DFT results

| Crystal | Space group | lab value | Method | Result |
|---|---|---|---|---|
| NH$_4$C$_2$HO$_4$ | P2$_1$/c, #14 | - | r²SCAN+rVV10 shifted to the HSE06 gap | refractive index extrapolated to infinite wavelength 1.56; high-frequency dielectric constant 2.44; index of refraction at 589 nm 1.58; optical anisotropy Δn in the long-wavelength limit 0.279; birefringence at 589 nm 0.296; constringence 55 |
| InUF$_6$ | Fm$\bar{3}$m, #225 | - | r²SCAN+U shifted to the HSE06 gap | refractive index extrapolated to infinite wavelength 1.57; high-frequency dielectric constant 2.45; index of refraction at 589 nm 1.65; constringence 7.1; direct optical absorption onset E$_{onset}$ at 1 μm⁻¹ 3.22 eV; calculated excess of the optical onset over the energy gap 0.08 eV |
| Na$_2$LiMnH$_6$ | Fm$\bar{3}$m, #225 | - | r²SCAN shifted to the HSE06 gap | refractive index extrapolated to infinite wavelength 1.80; high-frequency dielectric constant 3.25; index of refraction at 589 nm 1.84; constringence 28; direct optical absorption onset E$_{onset}$ at 1 μm⁻¹ 3.65 eV; calculated excess of the optical onset over the energy gap 0.91 eV |
| Rb$_2$VF$_5$ | P4/mmm, #123 | - | r²SCAN+U shifted to the HSE06 gap | refractive index extrapolated to infinite wavelength 1.43; high-frequency dielectric constant 2.04; index of refraction at 589 nm 1.44; optical anisotropy Δn in the long-wavelength limit 0.030; birefringence at 589 nm 0.032; constringence 78 |
| C$_{10}$H$_{10}$CuN$_2$O$_6$P$_2$ | P$\bar{1}$, #2 | - | r²SCAN+rVV10 shifted to the HSE06 gap | refractive index extrapolated to infinite wavelength 1.67; high-frequency dielectric constant 2.77; index of refraction at 589 nm 1.69; optical anisotropy Δn in the long-wavelength limit 0.259; birefringence at 589 nm 0.276; constringence 45 |
| SbAsTe3 | Pnma | - | r²SCAN+rVV10 shifted to the HSE06 gap | refractive index extrapolated to infinite wavelength 5.21; high-frequency dielectric constant 27.1; index of refraction at 589 nm 5.37; optical anisotropy Δn in the long-wavelength limit 1.070; birefringence at 589 nm 0.931; direct optical absorption onset E$_{onset}$ at 1 μm⁻¹ 0.88 eV |
| TiH2I3 | P63/mmc | - | r²SCAN+U+rVV10 shifted to the HSE06 gap | refractive index extrapolated to infinite wavelength 2.10; high-frequency dielectric constant 4.39; index of refraction at 589 nm 2.29; optical anisotropy Δn in the long-wavelength limit 0.142; birefringence at 589 nm 0.198; direct optical absorption onset E$_{onset}$ at 1 μm⁻¹ 2.30 eV |
| CsKBiF$_6$ | P$\bar{3}$1c, #163 | - | r²SCAN shifted to the HSE06 gap | refractive index extrapolated to infinite wavelength 1.47; high-frequency dielectric constant 2.15; index of refraction at 589 nm 1.49; optical anisotropy Δn in the long-wavelength limit 0.015 |
| Pb$_2$HgCrO$_6$ | P$\bar{1}$, #2 | - | r²SCAN+rVV10 shifted to the HSE06 gap | refractive index extrapolated to infinite wavelength 2.30; high-frequency dielectric constant 5.27; index of refraction at 589 nm 2.44; optical anisotropy Δn in the long-wavelength limit 0.167; birefringence at 589 nm 0.226; constringence 9.5 |
| ordered Ba$_2$Ge$_{0.5}$Si$_{0.5}$ | R$\bar{3}$m, #166 | - | r²SCAN shifted to the HSE06 gap | refractive index extrapolated to infinite wavelength 4.07; high-frequency dielectric constant 16.5; index of refraction at 589 nm 3.40; optical anisotropy Δn in the long-wavelength limit 0.001; birefringence at 589 nm 0.001; direct optical absorption onset E$_{onset}$ at 1 μm⁻¹ 0.38 eV |
| Ag$_2$CO$_2$Br$_2$ | C2/m, #12 | - | r²SCAN+rVV10 shifted to the HSE06 gap | refractive index extrapolated to infinite wavelength 1.88; high-frequency dielectric constant 3.52; index of refraction at 589 nm 1.93; optical anisotropy Δn in the long-wavelength limit 0.137; birefringence at 589 nm 0.144; constringence 18 |
| NaLuO2 | R-3m | - | r²SCAN shifted to the HSE06 gap | refractive index extrapolated to infinite wavelength 1.83; high-frequency dielectric constant 3.35; index of refraction at 589 nm 1.86; optical anisotropy Δn in the long-wavelength limit 0.088; birefringence at 589 nm 0.094; constringence 44 |
| C$_6$H$_{16}$CoN$_{10}$O$_8$ | P$\bar{1}$, #2 | - | r²SCAN+rVV10 shifted to the HSE06 gap | refractive index extrapolated to infinite wavelength 1.61; high-frequency dielectric constant 2.60; index of refraction at 589 nm 1.63; optical anisotropy Δn in the long-wavelength limit 0.205; birefringence at 589 nm 0.213; constringence 69 |
| SrCeP$_2$ | R$\bar{3}$m, #166 | - | r²SCAN+rVV10 shifted to the HSE06 gap | refractive index extrapolated to infinite wavelength 3.40; high-frequency dielectric constant 11.6; index of refraction at 589 nm 3.92; optical anisotropy Δn in the long-wavelength limit 0.390; birefringence at 589 nm 0.941; direct optical absorption onset E$_{onset}$ at 1 μm⁻¹ 1.56 eV |
| YCdIO$_6$ | P$\bar{3}$1c, #163 | - | r²SCAN shifted to the HSE06 gap | refractive index extrapolated to infinite wavelength 1.91; high-frequency dielectric constant 3.66; index of refraction at 589 nm 1.95; optical anisotropy Δn in the long-wavelength limit 0.079; birefringence at 589 nm 0.079; constringence 33 |
| Ag2MoCl6 | P-1 | - | r²SCAN+U+rVV10 shifted to the HSE06 gap | refractive index extrapolated to infinite wavelength 2.28; high-frequency dielectric constant 5.19; index of refraction at 589 nm 2.25; optical anisotropy Δn in the long-wavelength limit 0.336; birefringence at 589 nm 0.641; direct optical absorption onset E$_{onset}$ at 1 μm⁻¹ 1.29 eV |
| ZnGaAsS | R3m, #160 | - | r²SCAN shifted to the HSE06 gap | refractive index extrapolated to infinite wavelength 2.74; high-frequency dielectric constant 7.53; index of refraction at 589 nm 3.03; optical anisotropy Δn in the long-wavelength limit 0.091; birefringence at 589 nm 0.173; direct optical absorption onset E$_{onset}$ at 1 μm⁻¹ 2.04 eV |
| BaBiAlS4 | P21/m | - | r²SCAN+rVV10 shifted to the HSE06 gap | refractive index extrapolated to infinite wavelength 2.55; high-frequency dielectric constant 6.49; index of refraction at 589 nm 2.75; optical anisotropy Δn in the long-wavelength limit 0.123; birefringence at 589 nm 0.112; constringence 9.4 |
| Ag$_2$CuNiF$_6$ | P2$_1$/c, #14 | - | r²SCAN+U shifted to the HSE06 gap | refractive index extrapolated to infinite wavelength 1.67; high-frequency dielectric constant 2.79; index of refraction at 589 nm 1.69; optical anisotropy Δn in the long-wavelength limit 0.050; birefringence at 589 nm 0.059; constringence 39 |
| Rb2ScInBr6 | R-3 | - | r²SCAN+rVV10 shifted to the HSE06 gap | refractive index extrapolated to infinite wavelength 1.92; high-frequency dielectric constant 3.68; index of refraction at 589 nm 2.01; optical anisotropy Δn in the long-wavelength limit 0.043; birefringence at 589 nm 0.048; constringence 12 |
| KBe$_2$AlF$_8$ | R$\bar{3}$m, #166 | - | r²SCAN shifted to the HSE06 gap | refractive index extrapolated to infinite wavelength 1.32; high-frequency dielectric constant 1.73; index of refraction at 589 nm 1.32; optical anisotropy Δn in the long-wavelength limit 0.001; birefringence at 589 nm 0.001; constringence 140 |
| bromine monochloride | Cmcm, #63 | - | r²SCAN+rVV10 shifted to the HSE06 gap | refractive index extrapolated to infinite wavelength 2.29; high-frequency dielectric constant 5.24; index of refraction at 589 nm 2.46; optical anisotropy Δn in the long-wavelength limit 1.207; birefringence at 589 nm 1.465; constringence 9.5 |
| Sr2ZnSnS5 | Cmc21 | - | r²SCAN shifted to the HSE06 gap | refractive index extrapolated to infinite wavelength 2.42; high-frequency dielectric constant 5.86; index of refraction at 589 nm 2.60; optical anisotropy Δn in the long-wavelength limit 0.033; birefringence at 589 nm 0.084; direct optical absorption onset E$_{onset}$ at 1 μm⁻¹ 1.81 eV |
| RaPb$_2$BrF$_5$ | P4/nmm, #129 | - | r²SCAN shifted to the HSE06 gap with spin–orbit coupling | refractive index extrapolated to infinite wavelength 1.91; high-frequency dielectric constant 3.67; index of refraction at 589 nm 1.97; optical anisotropy Δn in the long-wavelength limit 0.048; birefringence at 589 nm 0.061; constringence 22 |
| cadmium diarsenide | Pna2$_1$, #33 | CdAs2 (I4122): electronic permittivity = 10 (high-frequency reflectivity), size of the birefringence = 0.3 (at 10000 nm, optically positive, infrared dispersion of the refractive indices) | r²SCAN+rVV10 shifted to the HSE06 gap | refractive index extrapolated to infinite wavelength 3.18; high-frequency dielectric constant 10.1; index of refraction at 589 nm 4.09; optical anisotropy Δn in the long-wavelength limit 0.092; birefringence at 589 nm 0.274; direct optical absorption onset E$_{onset}$ at 1 μm⁻¹ 1.74 eV |
| BaTa$_2$Se$_6$ | P$\bar{3}$1m, #162 | - | r²SCAN+rVV10 shifted to the HSE06 gap | refractive index extrapolated to infinite wavelength 3.05; high-frequency dielectric constant 9.33; index of refraction at 589 nm 3.85; optical anisotropy Δn in the long-wavelength limit 0.189; birefringence at 589 nm 0.337; direct optical absorption onset E$_{onset}$ at 1 μm⁻¹ 1.71 eV |
| Ca$_2$SI$_2$ | R$\bar{3}$m, #166 | - | r²SCAN+rVV10 shifted to the HSE06 gap | refractive index extrapolated to infinite wavelength 2.03; high-frequency dielectric constant 4.13; index of refraction at 589 nm 2.10; optical anisotropy Δn in the long-wavelength limit 0.002; birefringence at 589 nm 0.002; constringence 22 |
| Ag$_6$MgBr$_8$ | Fm$\bar{3}$m, #225 | - | r²SCAN+rVV10 shifted to the HSE06 gap | refractive index extrapolated to infinite wavelength 2.13; high-frequency dielectric constant 4.55; index of refraction at 589 nm 2.21; direct optical absorption onset E$_{onset}$ at 1 μm⁻¹ 4.17 eV; calculated excess of the optical onset over the energy gap 1.98 eV; direct optical absorption onset E$_{onset}$ at 10 μm⁻¹ 4.35 eV |
| NaPb$_2$AlF$_8$ | P$\bar{1}$, #2 | - | r²SCAN shifted to the HSE06 gap with spin–orbit coupling | refractive index extrapolated to infinite wavelength 1.61; high-frequency dielectric constant 2.60; index of refraction at 589 nm 1.64; optical anisotropy Δn in the long-wavelength limit 0.049; birefringence at 589 nm 0.053; constringence 37 |
| CaNi$_2$(PO$_4$)$_2$ | R$\bar{3}$, #148 | - | r²SCAN+U shifted to the HSE06 gap | refractive index extrapolated to infinite wavelength 1.77; high-frequency dielectric constant 3.12; index of refraction at 589 nm 1.79; optical anisotropy Δn in the long-wavelength limit 0.001; birefringence at 589 nm 0.001; constringence 55 |
| RbCoRuF$_6$ | P$\bar{1}$, #2 | - | r²SCAN+U shifted to the HSE06 gap | refractive index extrapolated to infinite wavelength 1.57; high-frequency dielectric constant 2.47; index of refraction at 589 nm 1.60; optical anisotropy Δn in the long-wavelength limit 0.032; birefringence at 589 nm 0.064; direct optical absorption onset E$_{onset}$ at 1 μm⁻¹ 2.59 eV |
| potassium monofluorophosphate | Pnma, #62 | - | r²SCAN shifted to the HSE06 gap | refractive index extrapolated to infinite wavelength 1.49; high-frequency dielectric constant 2.23; index of refraction at 589 nm 1.50; optical anisotropy Δn in the long-wavelength limit 0.022; birefringence at 589 nm 0.023; constringence 83 |